DFT results

CsSrPSeS3 (space group Pnma) / r2SCAN+rVV10 / total magnetic moment per atom: 0.00 μB/atom
InSr3 (space group Fm-3m) / DFT-r2SCAN / total magnetic moment per atom: 0.00 μB/atom
CsTlPb2F6 (space group R3) / r2SCAN+rVV10 / total magnetic moment per atom: 0.00 μB/atom
Hg4Zn2N (space group P-3m1) / DFT-r2SCAN / total magnetic moment per atom: 0.00 μB/atom
AsCNb3 (space group Cmcm) / DFT-r2SCAN / total magnetic moment per atom: 0.00 μB/atom
FeS (space group R3m) / DFT-r2SCAN / total magnetic moment per atom: 0.00 μB/atom
Li3Mn2SnAs (space group P4mm) / DFT-r2SCAN / total magnetic moment per atom: 0.00 μB/atom
C8Co5 (space group F-43m) / optB88-vdW / total magnetic moment per atom: 0.00 μB/atom
CsCuScSe3 (space group Cmcm) / r2SCAN+rVV10 / total magnetic moment per atom: 0.00 μB/atom
Cl6K2Ni (space group Fm-3m) / r2SCAN+rVV10 / total magnetic moment per atom: 0.00 μB/atom
K3Mn2P4Ta (space group Cm) / r2SCAN+rVV10 / total magnetic moment per atom: 0.00 μB/atom
Ir2TaZr (space group Cmcm) / DFT-PBE / total magnetic moment per atom: 0.00 μB/atom
B2O6Tl2Zr (space group R-3m) / DFT-r2SCAN / total magnetic moment per atom: 0.00 μB/atom
H4ScY3 (space group Fm-3m) / DFT-r2SCAN / total magnetic moment per atom: 0.00 μB/atom
F3Sc (space group P-3c1) / DFT-r2SCAN / total magnetic moment per atom: 0.00 μB/atom
AlCrTi (space group Imma) / DFT-r2SCAN / total magnetic moment per atom: 0.46 μB/atom
Na3MoO3F3 (space group R3) / r2SCAN+rVV10 / total magnetic moment per atom: 0.00 μB/atom
Co2Fe (0001) surface (space group P-3m1), 12.3 Å thick film / DFT (LDA) / total magnetic moment per atom: 1.86 μB/atom
AsRe3S3 (space group R-3) / DFT-r2SCAN / total magnetic moment per atom: 0.00 μB/atom
Eu3SeF4 (space group R-3m) / DFT-PBE / total magnetic moment per atom: 2.62 μB/atom
FeB (space group Pnma) / optB88-vdW / total magnetic moment per atom: 0.56 μB/atom; vs experiment: saturation moment per atom = 0.549 μB (powder, magnetometry)
Na2Mg2Hf6Tc5 (space group I4/mmm) / r2SCAN+rVV10 / total magnetic moment per atom: 0.00 μB/atom
Ba2O5Sc2 (space group P4/nmm) / DFT-r2SCAN / total magnetic moment per atom: 0.00 μB/atom
Rb2Ba4O (space group F-43m) / DFT-PBE / total magnetic moment per atom: 0.18 μB/atom